Simulation summary

Ba2CaLaSi2 [P-4m2, #115]
functional: GGA-PBE
formation energy: -0.40 eV per atom

CaYNiH5 [Imm2]
functional: r²SCAN
net magnetic moment: 0.00 μB per atom

Li11N2S2 [R-3m]
functional: r²SCAN
density: 1.36 g/cm³
cohesive energy: 2.94 eV/atom
states at Fermi level: 0.058 per eV per atom

NiScO3 [R3, #146]
functional: r2SCAN+U+rVV10
volume: 10.1 Å³ per atom

ThCuPO [P4/nmm, #129]
functional: r²SCAN
density: 9.04 g/cm³
energy above competing phases: -47 meV/atom
cohesive energy: 6.20 eV/atom
states at Fermi level: 0.03 per eV per atom

Hg3SnF6 [Pa-3, #205]
functional: r2SCAN with independent particles and HSE06's gap
spread of the onset of absorption between polarisations: 0.00 eV
absorption coefficient at 589 nm: 0.00 per μm

rock-salt NaBr [Fm-3m], at 4 GPa
functional: PBE+D4
calculated smallest direct gap: 4.569 eV
experiment: NaBr (Fm-3m) at ambient pressure: optical gap 6.7 eV (lowest absorption peak)

15R-ZnS [R3m, #160], neutral Zn monovacancy (V_Zn) (site 5 of 5), 40-atom cell
functional: r²SCAN
calculated widest gap near the Fermi level: 2.795 eV
calculated gap between filled and empty levels: 0.000 eV
experiment: undoped ZnS (phase not stated): band gap 3.8 eV (direct)

D022 TiAl3 [I4/mmm]
functional: GGA-PBEsol
density of states within about 0.2 eV of the Fermi level: 0.433 states/eV per atom
mean Fermi velocity: 4.697 10⁵ m/s
shear modulus (Hill average): 92.03 GPa
Young's modulus (Hill average): 216.5 GPa
elastic constant C11: 201.6 GPa
elastic constant C12: 89.37 GPa
experiment: shear modulus 93 GPa (tI8, polycrystal, average of single-crystal constants), Young's modulus 215 GPa, C11 217.7 GPa (tetragonal, single crystal), C12 57.7 GPa (tetragonal, single crystal)

LiYPb2 [P4/nmm]
functional: r²SCAN
density: 8.39 g/cm³
energy above competing phases: 85 meV/atom
cohesive energy: 3.27 eV/atom
states at Fermi level: 0.58 per eV per atom

ilmenite-type NaNbO3
functional: r²SCAN
remark: without LO-TO splitting
highest zone-center phonon frequency: 795 cm⁻¹

K2LiCuTe2 [Ibam, #72]
functional: GGA-PBE
density: 3.85 g/cm³
energy above competing phases: 42 meV/atom
cohesive energy: 2.75 eV/atom

Ce2PON [P3m1], (01-11) surface
functional: r²SCAN
remark: may be polar
surface energy: 0.79 J/m²

NaAu(CO3)2 [Cmme, #67]
functional: r²SCAN
density: 3.11 g/cm³
energy above competing phases: 18 meV/atom
cohesive energy: 4.88 eV/atom

Na11Li(PO4)4 [P-421c]
functional: r²SCAN
static dielectric constant: 6.4

K3Cu2O4 [Cmcm, #63]
functional: r²SCAN
density: 3.46 g/cm³
energy above competing phases: -29 meV/atom
cohesive energy: 3.63 eV/atom

Yb2O3 [R-3c, #167]
functional: r²SCAN
volume: 13.8 Å³ per atom
experiment: Yb2O3 (Ia-3): volume 14.18 Å³/atom (diffraction)

Fe2HfN3 [R3m]
functional: r²SCAN
net magnetic moment: 0.00 μB per atom

Cd3ZnSe4 [P3m1, #156], As-on-Se substitution (As_Se) (site 1 of 4), 6.25% As
functional: HSE
remark: doubtful
net spin moment of the cell: 0.000 μB
largest spin moment on one atom: 0.000 μB

CrO [I4/mmm], double counting: following, kelvin: 600
functional: PBEsol+DMFT at 600 K
magnetic ions' share of the states at the poorer edge of the gap by DMFT, taken as 0 if there is no gap or a wide band sets it: 0.0 %
mean lasting moment of the Cr atoms by DMFT: 3.8 μB

NaTiF5 [C2/c]
functional: r²SCAN
formation energy: -3.52 eV per atom

CaBrCl [Pnma]
functional: G0W0 with spin-orbit coupling
calculated band gap: 7.17 eV

ε-CoSi
functional: PET-OMat-S+D3(BJ) (machine-learned potential)
lowest optical phonon at the zone centre (negative if imaginary): 198.6 cm⁻¹

NdYSbTe3 [Pmm2, #25]
functional: r2SCAN+rVV10
density: 6.98 g/cm³
energy above competing phases: 33 meV/atom
states at Fermi level: 0.13 per eV per atom

BaSrBiSbO6 [F-43m, #216]
functional: r²SCAN
density: 6.99 g/cm³
energy above competing phases: 61 meV/atom
cohesive energy: 4.75 eV/atom

CsRh3PbS2 [R-3m]
functional: GGA-PBEsol
spin polarisation of the current, negative for the minority spin: 0.0 %
ratio of the middle to the lowest plasma frequency: 4.5

LuUO4 [I41/amd]
functional: r²SCAN
largest atomic moment: 0.94 μB
magnetisation: 0.16 T
lead of parallel spins over the best other order: 4 meV per magnetic atom

LuPd2Si2 [I4/mmm]
functional: PET-OMAD-S (machine-learned potential)
shear modulus (Hill average): 42.24 GPa
Young's modulus (Hill average): 114.7 GPa
elastic constant C11: 171.4 GPa
elastic constant C12: 92.56 GPa
elastic constant C13: 123.0 GPa
elastic constant C33: 209.8 GPa

Nb2AlC MAX phase, +3.6% uniaxial strain along [0001]
functional: PET-OMAD-S (machine-learned potential)
energy relative to the unstrained cell: 12.66 meV/atom
uniaxial stress, positive in tension: 7.606 GPa

KTlBi2S4 [P2/m, #10]
functional: r2SCAN+rVV10
formation energy: -0.73 eV per atom

PbSb2O6-type SrSb2O6 [P-31m]
functional: PET-OMAD
rise of pressure for each kelvin at fixed volume and 300 K by a learned potential: 1.02 MPa/K

K2LiCaAu [P4/nmm, #129]
functional: r²SCAN
volume: 41.1 Å³ per atom